r2SCAN gives the (100) surface of MgRhIn (space group Fdd2) a work function φ of 4.31 eV. r2SCAN predicts that intermetallic La5Ru3Zn2 (space group I213, #199) has an orbital-resolved DOS at E_F for La 5d (eV⁻¹ per La atom) of 0.42, an orbital-resolved DOS at E_F for La 4f (eV⁻¹ per La atom) of 0.052, an orbital-resolved DOS at E_F for Ru 4d (eV⁻¹ per Ru atom) of 0.30 and an orbital-resolved DOS at E_F for Zn 3d (eV⁻¹ per Zn atom) of 0.007. r2SCAN + spin-orbit coupling gives conduction-band electrons in lanthanum yttrium oxide LaYO2 (space group R-3m, #166) (remark: The undoped crystal's own electrons and holes change the coefficient by 10 μV/K or more up to 10²⁰ per cm³ at 300 K, up to 10²¹ at 600 K and up to 10²¹ at 900 K, and the second set's often at heavier doping and lower temperature too. Those values hang on the overlap, and on giving electrons and holes the same relaxation time. r2SCAN can close a real gap. HSE06 gives these bands no gap) a Seebeck coefficient S at T = 900 K and doping concentration 1e+18 cm⁻³ of -16 uV/K, a Seebeck coefficient S at T = 900 K and doping concentration 1e+19 cm⁻³ of -16 uV/K, a Seebeck coefficient S at T = 900 K and doping concentration 1e+20 cm⁻³ of -23 uV/K and a Seebeck coefficient S at T = 900 K and doping concentration 1e+21 cm⁻³ of -62 uV/K. HSE06 predicts that the lithium calcium uranium sulfide Li2Ca2US6 (space group C2/m, #12) has a calculated band gap E_g of 2.37 eV. r2SCAN with HSE06 band edges gives a chlorine-for-sulfur substitution (Cl_S) in KHfS2F (space group P21/m, #11) (site 2e at 0.66 0.25 0.37) a (+1/0) CTL above the VBM of 2.67 eV and a (+1/0) CTL below the CBM of 0.08 eV. r2SCAN gives ZrN (space group P63/mmc) a volume per atom of 12.1 Å³ per atom. Measurements on ZrN (Fm-3m) find a volume of 11.99 Å³/atom (diffraction). r2SCAN gives SiO2 (space group P212121, #19) a VB1–VB2 splitting of 0.00 eV. r2SCAN predicts that K4IO5 (space group I4) has an in-plane (ab) hole effective mass of 38 m₀ and a m_h* (∥ c) of 20 m₀.